Calculated properties

rock-salt strontium selenide (Fm-3m, No. 225) by GW (G₀W₀@PBE) → calculated E$_{g}$ 3.5 eV [expt.: band gap = 3.81 eV (single crystal, optical spectra)]
wurtzite AlN (P63mc), at 6 GPa by GW (G₀W₀@PBE) → calculated E$_{g}$ 5.9 eV [expt.: AlN (adamantine, P63mc) at ambient pressure: band gap = 6.2 eV (300 K)]
Cu3TiS4 (P-43m) by PBEsol → calculated E$_{g}$ 0.0 eV
intermetallic MnCoPdNi$_{5}$ (P4/mmm, No. 123) by PBEsol → calculated E$_{g}$ 0.0 eV
ordered Ge$_{0.5}$Si$_{0.5}$O$_{2}$ (Cmmm, No. 65), +1% uniaxial strain along [010] by r2SCAN0 → calculated E$_{g}$ 6.3 eV
Ba2Fe2O5 (P-6m2) by r2SCAN → calculated E$_{g}$ 1.7 eV
Cu3Au-type PtCu$_{3}$, +2.4% uniaxial strain along [001], other dimensions held by LDA → calculated E$_{g}$ 0.0 eV [expt.: unstrained PtCu3 (ordered L1_2, Pm-3m): band gap = 0 eV (metallic, no gap)]
barium lead arsenide BaPb$_{2}$As$_{2}$ (P-3m1, No. 164) by HSE06 → calculated E$_{g}$ 0.2 eV
YTiO$_{3}$Cl (P4/nmm, No. 129) by HSE06 → calculated E$_{g}$ 4.1 eV
lanthanum scandium chromium oxide La$_{2}$ScCrO$_{6}$ (C2/c, No. 15) by r2SCAN → calculated E$_{g}$ 2.6 eV
magnesium nickel manganese oxide MgNiMnO$_{4}$ (P4$_{1}$22, No. 91) by r2SCAN+U → calculated E$_{g}$ 1.6 eV
SrGe$_{2}$B$_{2}$O$_{8}$ (Pnma, No. 62) by DD-r2SCANH with spin-orbit coupling → calculated E$_{g}$ 8.0 eV
copper gold tantalum selenide Cu$_{2}$AuTaSe$_{4}$ (P-42m, No. 111) by HSE06 → calculated E$_{g}$ 2.1 eV
Zn4PTe2I (I-4) by DD-RSH-CAM with spin-orbit coupling → calculated E$_{g}$ 2.7 eV
NiFeO(AsO$_{4}$) (C2/c, No. 15) by HSE06 → calculated E$_{g}$ 3.2 eV
simple cubic bismuth (Pm-3m, No. 221), at 2 GPa by PBE → calculated E$_{g}$ 0.0 eV [expt.: Bi (phase not stated): band gap = 0.8 eV (monolayer, planar honeycomb bonded to SiC(0001), topologically nontrivial gap)]
tin disulfide, 2D slab by HSEsol → calculated E$_{g}$ 2.4 eV
tungsten molybdenum silicide W$_{2}$MoSi$_{6}$ (C2/m, No. 12), (001) facet, 4.5 Å film by PBE → calculated E$_{g}$ 0.0 eV
copper cobalt indium telluride CuCo$_{2}$InTe$_{4}$ (I-42m, No. 121) by HSE06 → calculated E$_{g}$ 2.0 eV
rubidium sodium oxide RbNaO (P4/nmm, No. 129) by HSE06 → calculated E$_{g}$ 3.7 eV
half-Heusler TiPdGe, at 20 GPa by HSE03 → calculated E$_{g}$ 1.0 eV
K2CN2 (I4/mmm) by r2SCAN → calculated E$_{g}$ 2.5 eV
lithium mercury tin selenide Li$_{2}$HgSnSe$_{4}$ (I-42m, No. 121) by r2SCAN+rVV10 → calculated E$_{g}$ 1.3 eV [expt.: Li2HgSnSe4 (Pmn21): band gap = 1.93 eV (single crystal)]
uranium nickel boride U$_{2}$Ni$_{21}$B$_{6}$ (Fm-3m, No. 225) by r2SCAN → calculated E$_{g}$ 0.0 eV
potassium titanium niobium oxide KTiNbO$_{5}$ (P2$_{1}$/m, No. 11) by HSE06 → calculated E$_{g}$ 4.5 eV [expt.: KTiNbO5 (Pnma): band gap = 3.6 eV (powder)]
strontium ruthenium lead hydride SrRuPbH$_{6}$ (F-43m, No. 216) by HSE06 → calculated E$_{g}$ 2.5 eV
zinc-blende aluminum arsenide, -1.5% biaxial strain in the (001) plane by GW (G₀W₀@LDA) → calculated E$_{g}$ 1.8 eV [expt.: unstrained AlAs (F-43m): band gap = 2.16 eV (approximate)]
SnGeSi$_{4}$ (Imm2, No. 44) by WC → calculated E$_{g}$ 0.3 eV
scheelite zirconium germanate by HSE06@PBE → calculated E$_{g}$ 6.0 eV
ThMnCuGe2 (P4/nmm) by r2SCAN → calculated E$_{g}$ 0.0 eV
magnesium oxide (Fm-3m, No. 225) by revPBE+D3(BJ) → calculated E$_{g}$ 4.8 eV [expt.: band gap = 7.7 eV (rock salt)]
BaAlSiH (P3m1, No. 156) by DD-r2SCANH with spin-orbit coupling → calculated E$_{g}$ 1.3 eV